Computed values

r²SCAN+rVV10 gives Cu2SbSe3 in #12 a formation energy of -0.1 eV atom⁻¹.

DFT (PBEsol) gives Rb2TlPO4 in Imm2 a volume of 19 Å3/atom.

DFT (r2SCAN) gives Ca2Pd12P7 in P-3 a 11 component of the elastic stiffness tensor in Voigt notation of 216 GPa, a 12 component of the elastic stiffness tensor in Voigt notation of 143 GPa, a 13 component of the elastic stiffness tensor in Voigt notation of 105 GPa, a 33 component of the elastic stiffness tensor in Voigt notation of 167 GPa, a 44 component of the elastic stiffness tensor in Voigt notation of 27.2 GPa and a 14 component of the elastic stiffness tensor in Voigt notation of -2.3 GPa.

r²SCAN + SOC gives RbBi2Cl7 in #65 a valence-band spin splitting of 0.00 meV, an α (VB spin splitting) of 0.00 eV Å, a conduction-band spin splitting Δ_c of 0.00 meV and a spin-splitting strength α in the conduction band of 0.00 eV Å.

r²SCAN0 gives cubic trihafnium tetranitride a calculated largest energy gap near the Fermi level of 2.961 eV and a calculated gap between the highest occupied and lowest unoccupied levels of 2.961 eV. As measured, Hf3N4 (I-43d) has a band gap of 2.05 eV (soft X-ray absorption and emission spectroscopy).

DFT (r2SCAN) gives Ca3Pd4Al7 in #12 a hyperbolic bandwidth of 0.00 eV and a mean interband ε″ (800–2500 nm) of 47.

r²SCAN+rVV10 predicts that Sr2Au2BiAs in Pmma has a formation energy of -0.9 eV atom⁻¹.

r²SCAN and r²SCAN+rVV10 predicts that BaAg2SnTe3S in P1 has a highest polar LO phonon frequency of 339 1/cm.

DFT (r2SCAN) gives Ce3Pa2PuN6 in C2/m a N 2p orbital occupancy per atom of 3.8 and a band center ε_2p − E_F of occupied N states of -3.53 eV.

r²SCAN+rVV10 predicts that C12H20Cl8N2Ni3O2 in P-1 has a magnitude of C_Q(O) of 9.13 MHz and a highest zero-field quadrupole resonance frequency of the O nuclei of 2.54 MHz.

r²SCAN+U and HSE06 gives perovskite cerium scandate a wavenumber of the most intense infrared band of 47 1/cm, an integrated intensity of the strongest infrared absorption band of 744 km/mol, a total infrared intensity of 5889 km/mol and a highest polar LO phonon frequency of 671 1/cm.

SOGGA predicts that Ca6AgAuSn4 in #139 (remark: doubtful: it includes the strain energy of another functional's geometry) has a formation energy of -0.6 eV atom⁻¹.

hybrid DFT (HSE06) gives Bi2TeO6 in #41 (elements: metals) an E_form of the lowest-energy stoichiometric antisite pair of 1.79 eV.

DFT (PBEsol) predicts that FeSi2 (iron disilicide) in #64 has a Debye temperature from elastic wave velocities of 743.0 K. As measured, FeSi2 (Cmce) has a Debye temperature of 630 K (0 K, calorimetric, heat capacity).

DEVSIM, from AMSET on r²SCAN's bands predicts that Sr2Mg3Se5 in R-3m (carriers: holes, level: amset, length: 16, thickness: 5, oxide: 1, gates: 2, supply: 0.7, off: -8) has a pFET on-current I_on of 589 μA/μm.

r²SCAN + SOC predicts that C2H7BF4N4O in #14 has a valence-band spin splitting of 0.00 meV, an α (VB spin splitting) of 0.00 eV Å, a conduction-band spin splitting Δ_c of 0.00 meV and a spin-splitting strength α in the conduction band of 0.00 eV Å.

hybrid DFT (HSE06) predicts that Cs2NaInP2 in #72 has a calculated minimum vertical gap between the valence and conduction bands of 2.11 eV and a calculated energy gap including spin-orbit interaction of 1.99 eV.

DFT (r2SCAN) predicts that Hf2SiN4 in #164 (lattice parameters set to Hf2CN4 values) has a density of states within about 0.2 eV of the Fermi energy of 0.084 states/eV per atom.

DFT (r2SCAN) predicts that Zr6Ni16Si7 G-phase has a volume of 13 Å3/atom.

DFT (PBEsol) gives KAlS3 in #36 (remark: doubtful) an average high-frequency dielectric constant of 13.68 and a static refractive index n(0) averaged over directions of 3.698.

DFT (r2SCAN) predicts that ZrIrAl in #62 has a R(450 nm) of 50 %, a R(550 nm) of 51 %, a R(633 nm) of 53 % and a R(650 nm) of 54 %.

r²SCAN+rVV10 gives Rb2InSb2 in C2/m a calculated energy gap including spin-orbit interaction of 0.00 eV.

hybrid DFT (HSE06) predicts that Sr2FeO3S in #129 has a calculated band gap E_g of 0.0 eV.

r²SCAN+rVV10 with HSE06 band edges predicts that S on O's site in Bi(HSeO3)(SeO3) in Cc (site 4a at 0.24 0.23 0.13) (remark: further charges may be stable) has a (+/0) CTL above the VBM of 0.85 eV and a donor ionization energy (+/0) of 4.03 eV.

hybrid DFT (HSE06) gives KInSe2 in #122 a calculated smallest direct gap of 2.367 eV. In the lab, KInSe2 (C2/c) shows a band gap of 2.71 eV (film, UV/visible spectroscopy).

r²SCAN with HSE06 band edges predicts that N on O's site in LiBO2 in I-42d has a number of unpaired spins in charge state +2 of 1, a number of unpaired spins in charge state +1 of 0.00, a number of unpaired spins in charge state 0 of 1 and a number of unpaired spins in charge state -1 of 0.00.

hybrid DFT (HSE06) gives the carbon-chlorine pair (C_O–Cl_O) in monoclinic zirconium oxide in #14 (remark: the host may rearrange around C_O–Cl_O(+7); C_O–Cl_O(+7) may not be converged; a level of C_O–Cl_O may be missing) a metastable (7+/6+) CTL above the VBM of 2.85 eV and a metastable (7+/6+) CTL below the CBM of 2.36 eV.

DFT (r2SCAN) predicts that Li5CuSe3 in #15 has a shortest Cu–Se bond length of 2.50 Å and a shortest Li–Se bond length of 2.53 Å.

hybrid DFT (HSE06) gives Au2Co2TeO6 in #12 (lattice parameters set to Ag2Co2TeO6 values) a net spin moment of 0.5 Bohr magnetons per atom.

DFT (r2SCAN) gives La3Zn2Ga4 in #12 a shortest Zn–Ga bond length of 2.53 Å and a shortest La–Ga bond length of 3.19 Å.

r²SCAN + SOC gives electrons in Sr2P2Se6 in P21/c a max. power factor/τ (T = 300 K) of 13 ×10¹⁰ W/(m K² s), a max. power factor/τ (T = 600 K) of 26 ×10¹⁰ W/(m K² s) and a max. power factor/τ (T = 900 K) of 30 ×10¹⁰ W/(m K² s).

DFT (r2SCAN) gives MgRhIrSn in #216 an unscreened intraband plasma energy of 4.52 eV, an energy of the lowest plasmon mode of 18.17 eV, an α_s (opaque sample) of 46 %, a light transmittance τ_v of a 10 nm layer of 29 % and a mean interband ε″ (800–2500 nm) of 26.